Calculated properties

Au₃Sn₂Sb₂ [C2/m]
functional: r2SCAN+rVV10
bulk modulus: 81 GPa

ordered BaMgGe₀.₅Si₀.₅ [P4mm]
functional: r2SCAN
bulk modulus: 36 GPa

cubic perovskite BaSnO₃, pressurized to 2 GPa
functional: LDA
bulk modulus: 170 GPa
expt.: BaSnO3 (cubic, Pm-3m) at ambient pressure: bulk modulus 145.87 GPa (ceramic, 298 K, about 95% dense, derived from measured E and G)

Mn₂₄Pd₅ [C2]
functional: r2SCAN
bulk modulus: 91 GPa

Hf₃N₄ [C2/m]
functional: PET-OMAD-S (machine-learned potential)
bulk modulus: 202 GPa
expt.: Hf3N4 (phase not stated): bulk modulus 227 GPa

Ti₃Mo₂ [R-3m]
functional: r2SCAN
bulk modulus: 159 GPa

Mg₂₇Te₂₃S₄ [F-43m]
functional: r2SCAN+rVV10
bulk modulus: 41 GPa

CaYCuAg [F-43m]
functional: PBEsol
bulk modulus: 61 GPa

CoFeTi₄S₈ [P-1]
functional: r2SCAN
bulk modulus: 75 GPa

Ni₃Si [I-4]
functional: r2SCAN
bulk modulus: 212 GPa

TiPt₂Ga [P6₃/mmc]
functional: SevenNet-l3i5 (machine-learned potential)
bulk modulus: 178 GPa

LaAuAs [P6₃/mmc]
functional: HSE06
bulk modulus: 90 GPa

LaZrSb [P4/nmm]
functional: r2SCAN+rVV10
bulk modulus: 76 GPa

Ba₂CaSb₂ [P-3m1]
functional: PET-OMat-S (machine-learned potential)
bulk modulus: 26 GPa

Na₂ZrGe₂O₇ [P-1]
functional: r2SCAN
bulk modulus: 80 GPa

CuCrO₂ [C2/m]
functional: r2SCAN+U
bulk modulus: 173 GPa
expt.: CuCrO2 (R-3m): bulk modulus 156.7 GPa (powder, high-pressure X-ray diffraction)

cubic BaZrO₃ [Pm-3m]
functional: r2SCAN+rVV10
bulk modulus: 168 GPa

delafossite CuAlO2 [R-3m]
functional: r2SCAN
bulk modulus: 188 GPa
expt.: bulk modulus 200 GPa (high-pressure X-ray diffraction)

CaScCuSe₃ [P2₁/m]
functional: PBEsol
bulk modulus: 58 GPa

GaPO4 [I-4]
functional: r2SCAN+rVV10
bulk modulus: 27 GPa

Y₂Cu₂P₃ [C2/m]
functional: r2SCAN
bulk modulus: 104 GPa

Sr₂MgAg₂ [C2/m]
functional: r2SCAN
bulk modulus: 30 GPa

SrCa₅Zn₆ [Cmmm]
functional: r2SCAN
bulk modulus: 35 GPa

Sc2NSe [R-3m]
functional: r2SCAN
bulk modulus: 134 GPa

Nb₃Al₂ [P4/mbm]
functional: r2SCAN
bulk modulus: 166 GPa

Cu₅SnPb [P4/mmm]
functional: PET-OMat-S (machine-learned potential)
bulk modulus: 80 GPa

Mn₁₅Ge₅C₄ [P4/m]
functional: r2SCAN
bulk modulus: 93 GPa

AgCuZnSiTe₂Se₂ [P1]
functional: PET-OMat-S (machine-learned potential)
bulk modulus: 49 GPa

Zr3GeC2 [P63/mmc]
functional: r2SCAN
bulk modulus: 172 GPa

LiCuO₂ [C2/m]
functional: r2SCAN+U
bulk modulus: 92 GPa

NaCaNiH6 [F-43m]
functional: r2SCAN
bulk modulus: 46 GPa

lisiguangite (BiCuPtS₃)
functional: r2SCAN
bulk modulus: 72 GPa